First-principles data

We ran r²SCAN on BiF8LiPb (I-4) and found that its shortest Li–F bond length is 1.90 Å, its shortest Pb–F bond length is 2.10 Å and its shortest Bi–F bond length is 2.35 Å.
We ran HSE06 on Sr3Fe2O4Br2 (I4/mmm) and found that its total magnetic moment per atom is 0.7 Bohr magnetons per atom.
When keutschite (AgAsCu2S4) is calculated with GW (G₀W₀@r2SCAN), the Z factor at the valence band edge is 0.67 and the renormalisation factor Z at the conduction-band minimum is 0.72.
When Y3Rh2PtIn3 (P-62m) is calculated with r²SCAN, the main component Vzz of the EFG tensor at Y is -2.51 ×10²¹ V/m², the yttrium electric field gradient (EFG) asymmetry parameter is 0.27, the main component Vzz of the EFG tensor at Rh is 12.0 ×10²¹ V/m², the rhodium electric field gradient (EFG) asymmetry parameter is 0.00, the main component Vzz of the EFG tensor at In is 2.75 ×10²¹ V/m² and the indium electric field gradient (EFG) asymmetry parameter is 0.28.
When AuF6Rb2 (C2/m) is calculated with r2SCAN shifted to the HSE06 gap, the refractive index at 589 nm at 13° to the c axis is 1.65, the refractive index n along [010] at λ = 589 nm is 1.69 and the refractive index at 589 nm in a direction 13° from the a axis is 1.81.
When a neutral Bi monovacancy in BiGaO3 (Cm) (vs. pure elements, 30 atoms/cell) is calculated with r²SCAN, the defect formation enthalpy ΔHf is 6.3 eV.
Experiment gives YTaO4 (M' monoclinic, P2/c) a formation enthalpy of -3.571 eV/atom (powder, 298 K, oxide melt solution calorimetry with literature oxide enthalpies). When YTaO4 (C2/m) is calculated with HSE06 (remark: doubtful: it includes the strain energy of another functional's geometry), the formation energy per atom is -3.4 eV atom⁻¹.
We ran HSE06 on a (100)-oriented surface of PdSi2Ti2 (P4/mbm) (slab thickness = 6.2 Å) and found that its work function is 3.8 eV.